r2SCAN meta-GGA gives CaMnIrSi2 (space group I-4m2, No. 119) a d ln M/d ln V of 0.89 and a bulk modulus of elasticity of 124 GPa.
r2SCAN+rVV10 predicts that Hf8Tl3Pb3B4Bi2 (space group Pmm2) (no spin) has an E_f of -0.45 eV per atom.
In the lab, ScN (Fm-3m) shows a volume of 10.94 Å³/atom (diffraction). r2SCAN+rVV10 gives rock-salt ScN (space group Fm-3m) a volume per atom of 11.3 Å^3/atom.
r2SCAN meta-GGA predicts that DyNi4Cd (space group F-43m, No. 216) has a main component Vzz of the EFG tensor at Dy of 0.00 ×10²¹ V/m², a main component Vzz of the EFG tensor at Ni of -1.69 ×10²¹ V/m², an EFG asymmetry (Ni) of 0.00, an unsigned quadrupole coupling constant (QCC) of Ni of 6.63 MHz, a highest-frequency Ni NQR line of 3.31 MHz and a main component Vzz of the EFG tensor at Cd of 0.00 ×10²¹ V/m².
r2SCAN+rVV10 predicts that Rb2YNpSe4 (space group P2/m, No. 10) has a Np magnetic moment of 3.74 μB.
SCAN+rVV10 gives ScAuO2 (space group R-3m) (+3% biaxial strain in the (0001) plane) a volume per atom of 14.2 Å^3/atom.
r2SCAN meta-GGA gives the (113) surface plane of Fe7Ni5 (space group P4/mmm, No. 123) a surface energy per unit area of 2.33 J m⁻².
r2SCAN+rVV10 predicts that potassium trithiostannate (K2SnS3) (space group P-1, No. 2) has a B0 of 20 GPa.
r2SCAN+rVV10 gives MgAl2SiP4 (space group Pmn21) a volume per atom of 20.6 Å^3/atom.
r2SCAN+rVV10 predicts that an electron trapped by its own lattice distortion in Te2SeO7 (space group Pmn2_1, No. 31) has an energy gain upon self-trapping of 1.56 eV, a level position below the CBM of 3.67 eV, a distortion energy E_dist of 2.11 eV and a hopping barrier of 1.06 eV.
r2SCAN meta-GGA predicts that Pd8Ga2Al (space group C2/m) has an unsigned quadrupole coupling constant (QCC) of Al of 5.55 MHz and a highest-frequency Al NQR line of 1.66 MHz.
r2SCAN and r2SCAN+rVV10 predicts that CdBeTe2 (space group Pna2_1, No. 33) has a frequency of the highest polar LO mode of 465 cm⁻¹.
r2SCAN with HSE06 band edges gives Zr3Tl on amorphous Al2O3 (remark: a learned potential made the glass; doubtful) a hole barrier height of 4.488 eV.
HSE06 hybrid DFT predicts that Na2LiScCl6 (space group R3, No. 146) has a computed maximum gap around the Fermi energy of 5.619 eV and a computed HOMO-LUMO energy gap ΔEHL of 5.619 eV.
r2SCAN meta-GGA gives Sc4Zr5W2C8 (space group C2/m) (remark: the magnetic order is undecided) a max. atomic moment of 0.04 μB, a saturation magnetization of 0.03 T and a spin polarization ratio at the Fermi energy (absolute value) of 3 %.
r2SCAN+rVV10 gives Ge46In16Se38 glass (remark: a learned potential made the glass; this method failed its lab check; its conductivities tend to be low) an Allen-Feldman thermal conductivity at 600 K of 0.239 W m-1 K-1.
r2SCAN meta-GGA predicts that VMoAu (space group C2/m, No. 12) has a magnetization M of 0.00 μ_B/atom.
r2SCAN with HSE06 band edges gives Dy on Ba's site in BaZn2(PO4)2 (space group P21/c) a non-4f unpaired-electron count for net charge +1 of 0.00, a non-4f unpaired-electron count for net charge 0 of 1 and a non-4f unpaired-electron count for net charge -1 of 0.00.
r2SCAN meta-GGA gives the H_i–V_Y complex in bixbyite yttria (remark: the host may rearrange around v_Y–H_i(+1)) an ε(2−/+) − Ev of 0.71 eV.
r2SCAN meta-GGA predicts that Tl3NpBr2F6 (space group P-3m1, No. 164) has a saturation magnetization of 0.083 T.
DD-RSH-CAM gives the point defect Nb_Mo in dibismuth trimolybdenum dodecaoxide (Bi2Mo3O12) (space group P2_1/c, No. 14) (site 4e at 0.42 0.65 0.11) (remark: further charges may be stable) an ε(−/2+) − Ev of 1.51 eV and an Ec − ε(−/2+) of 2.97 eV.
r2SCAN with HSE06 band edges gives the point defect V_Sr in Sr4Bi2O9 (space group P2_1/c, No. 14) (site 4e at 0.16 0.0 0.67) an ε(3+/4+) − Ev of 0.39 eV, an Ec − ε(3+/4+) of 1.97 eV, an ε(2+/3+) − Ev of 1.03 eV, an Ec − ε(2+/3+) of 1.33 eV, an ε(+/2+) − Ev of 1.21 eV and an Ec − ε(+/2+) of 1.15 eV.
r2SCAN meta-GGA predicts that LaAu2In3 (space group C2/m, No. 12) has a reflectivity at 450 nm of 61 %, a reflectivity at 550 nm of 65 %, a reflectivity at 633 nm of 67 % and a reflectivity at 650 nm of 67 %.
r2SCAN meta-GGA gives the neutral point defect V_Al in 211 MAX phase Zr2AlC (Al-rich) a formation energy before geometry optimization of 2.64 eV and a variation of the total magnetic moment of 0.0 μB.
r2SCAN+rVV10 gives Ge45Se55 glass (remark: a learned potential made the glass; this method failed its lab check; its conductivities tend to be low) an Allen-Feldman thermal conductivity at 600 K of 0.199 W m-1 K-1.
r2SCAN+rVV10 predicts that Ba3Te2S (space group P-3m1, No. 164) (at 600 K) has a κL along a in a single 100 nm grain of 1.3 W m-1 K-1, a κL along b in a single 100 nm grain of 1.3 W m-1 K-1 and a lattice contribution to the thermal conductivity along c within one grain of size 100 nm of 1.4 W m-1 K-1.
HSE06 hybrid DFT predicts that TiNi2 (space group Fd-3m) (-0.8% uniaxial strain along [001]) (remark: without LO-TO splitting) has a top zone-centre optical mode of 420 cm⁻¹.
r2SCAN+rVV10 predicts that a film of PtSn(10-11) (P6_3/mmc) on TeO3(11-20) (R-3c) has a shortest nearest-neighbor distance across the interface of 2.05 Å and an interfacial dipole energy of -2.09 eV.
r2SCAN meta-GGA predicts that amorphous Co90Ta10 (remark: a learned potential made the glass) has a mass density of 10.18 g/cm3, a CN_avg of 12.5, an average nearest-neighbor bond length of 2.549 Å and an energy of formation of 0.0840 eV per atom.
r2SCAN+rVV10 gives InHCl4 (space group C2/c, No. 15) a me* of 0.84 m_e.
r2SCAN meta-GGA gives Cu2InGaS4 (space group I-42m, No. 121) (at 300 K) a κL along a in a single 100 nm grain of 3.7 W m-1 K-1, a κL along b in a single 100 nm grain of 3.7 W m-1 K-1 and a lattice contribution to the thermal conductivity along c within one grain of size 100 nm of 2.8 W m-1 K-1.
HSE06 hybrid DFT predicts that a neutral Sn vacancy in CrSnO2 (space group R-3m) (28-atom cell, from the pure elements) (remark: doubtful: it includes the strain energy of another functional's geometry) has a formation energy of 0.00 eV.